Computed values

DFT (PBEsol) predicts that SrHfIrAl in F-43m has a lowest ω<sub>opt</sub>(Γ) (< 0 if imaginary) of 110.1 cm^-1, an energy at which optical absorption first reaches 10 per micrometre of 1.279 eV, a reflectance R at λ = 589 nm of 61.36 %, a refractive index at 589 nm of 4.872, an Im(ñ) at 589 nm of 3.994 and a refractive index at 193 nm of 1.257.
r2SCAN meta-GGA gives VNi4Zn in C2/m a V 3d partial density of states at the Fermi level per eV per V atom of 1.25, a Ni 3d partial density of states at the Fermi level per eV per Ni atom of 0.72 and a Zn 3d partial density of states at the Fermi level per eV per Zn atom of 0.021.
r2SCAN meta-GGA gives Ca<sub>3</sub>PdAl<sub>3</sub> in #12 an optical reflectivity R at 450 nm of 60 %, an optical reflectivity R at 550 nm of 66 %, an optical reflectivity R at 633 nm of 67 % and an optical reflectivity R at 650 nm of 68 %.
r2SCAN meta-GGA gives LaY<sub>2</sub>TaO<sub>7</sub> in #63 (temp. 600 K) a lattice thermal conductivity of 2.4 W/m·K, a lattice thermal conductivity without isotope scattering of 2.4 W/m·K, a phonon thermal conductivity κ<sub>ph</sub> in grains of size 100 nm of 2.0 W/m·K, a lattice thermal diffusivity (D<sub>lat</sub>) of 0.84 mm²/s, a constant-volume heat capacity of 2.82 MJ/(m³ K) and a mode-heat-capacity-weighted average anharmonic linewidth as a percentage of frequency of 6.5.
r²SCAN+rVV10 gives Cs<sub>2</sub>Hg<sub>2</sub>SnBr<sub>4</sub> in #139 an Im ε<sub>inter</sub> at ħω = 3 eV of 2.6 and an Im ε<sub>inter</sub> at ħω = 5 eV of 3.2.
PBEsol + spin-orbit coupling predicts that Hf<sub>2</sub>PdSb<sub>3</sub> in #115 has a room-temperature resistivity of 43.0 μΩ cm.
r²SCAN+rVV10 predicts that a TiC(100)/Be<sub>2</sub>C(111) stack (remark: this method failed a lab check: work of separation) has a work of separation of 1.13 J m-2.
DFT (PBEsol) predicts that anticotunnite Li<sub>2</sub>O (+1% strain applied along the [010] axis) has a mean atomic volume of 7.7 A^3/atom. Experimentally, unstrained Li2O (Fm-3m) has a volume of 8.26 Å³/atom (diffraction).
G0W0 from r²SCAN predicts that KSr<sub>3</sub>Ti<sub>2</sub>Ta<sub>2</sub>O<sub>12</sub> in #115 has a G0W0/r2SCAN relative band narrowing at E<sub>F</sub> of 9 %, a r2SCAN+G0W0 occupied QP bandwidth of 0.35 eV and a Fermi-level renormalisation factor Z from single-shot GW on r²SCAN of 0.56.
r²SCAN with HSE06 band edges gives V<sub>F</sub> in α-GaF<sub>3</sub> (at the allowed chemical potentials that minimize its formation energy) a formation energy with the Fermi level at midgap of -0.46 eV.
r²SCAN+rVV10 gives SrLaAuTe2Se in Cmcm an elastic tensor component C<sub>11</sub> of 84.5 GPa, an elastic tensor component C<sub>12</sub> of 34.2 GPa, an elastic tensor component C<sub>13</sub> of 23.7 GPa, an elastic tensor component C<sub>22</sub> of 69.9 GPa, an elastic tensor component C<sub>23</sub> of 33.2 GPa and an elastic tensor component C<sub>33</sub> of 82.8 GPa.
DFT (PBEsol) predicts that ZrRhPdCu in #47 (using the ZrRhPdAu cell parameters) (remark: without LO-TO splitting) has an ω<sub>max</sub>(Γ) of 184 cm^-1.
DFT-LDA predicts that C<sub>4</sub>H<sub>12</sub>Br<sub>4</sub>CuN<sub>2</sub> in #15 (at p = 3 GPa) has a maximum local spin moment of 0.401 μB.
r2SCAN meta-GGA gives Sr<sub>2</sub>Pd<sub>3</sub>Zn<sub>5</sub> in #72 a Drude plasma frequency of 4.25 eV, a Fermi velocity v<sub>F</sub> (rms) of 5.89 ×10⁵ m/s, a ρ<sub>0λ</sub> product of 17.4 ×10⁻¹⁶ Ω m², a lowest free-carrier plasma energy of 3.75 eV, a maximum plasma frequency of 4.64 eV and a resistivity–mean free path product along the best axis of 15.1 ×10⁻¹⁶ Ω m².
r2SCAN meta-GGA gives Zr<sub>3</sub>Pd<sub>2</sub>Pt in #11 a DOS at E<sub>F</sub> of 0.69 per eV per atom.
r2SCAN meta-GGA predicts that P<sub>i</sub> in TaW<sub>7</sub> in #123 has an interstitial phosphorus binding energy of -4.50 eV, a V(host + one P atom) − V(host) of 21.0 Å^3 and a total magnetic moment of the cell with one extra P atom relative to the pristine cell of 0.00 μB.
r²SCAN+U gives Tb2CuB8O16 in P21/c a closest B–O contact distance of 1.34 Å, a closest Cu–O contact distance of 1.95 Å and a closest Tb–O contact distance of 2.29 Å.
WC gives Li<sub>3</sub>N in #221 (-2% strain applied along the [001] axis) an E(ε) − E(0) of 2.082 meV/atom and a tension-positive uniaxial stress of -2.378 GPa.
r2SCAN meta-GGA gives ScRuPdAl in #216 (remark: metallic, and in good metals electrons carry most of the heat) a Pugh's ratio B/G of 2.00, a longitudinal wave velocity of 6.02 km/s, a S-wave velocity V<sub>S</sub> of 3.30 km/s, a Debye velocity of 3.68 km/s, a Debye characteristic temperature of 443 K and a theoretical minimum κ<sub>L</sub> of 1.1 W/m·K.
PET-OMAD-S (machine-learned potential) gives Ta3W4Nb in Pmm2 a bulk modulus B<sub>0</sub> of 235 GPa.
r²SCAN shifted to the HSE06 gap gives ordered Cs₁.₅K₀.₅ZnSn in No. 6 a computed absorption onset relative to the band gap of 0.03 eV, a direct absorption edge (α = 10 μm⁻¹) of 1.60 eV, an α<sub>direct</sub> at λ = 589 nm of 40 per μm and a limiting efficiency of a 0.5-micrometre-thick solar cell based on the direct absorption spectrum of 27.1 %.
r²SCAN+rVV10 gives Sr<sub>6</sub>P<sub>3</sub>S in #14 a total magnetic moment per atom of 0.10 μB/atom.
DFT (PBE) gives KCu3S2 in C2/m a formation energy per atom of -0.47 eV atom⁻¹.
r²SCAN+rVV10 predicts that Ba2CaPt4Sb3 in P-4m2 has a Re ε<sub>r</sub> at 633 nm wavelength of 1.2 and an imaginary part of the dielectric constant at a wavelength of 633 nm of 13.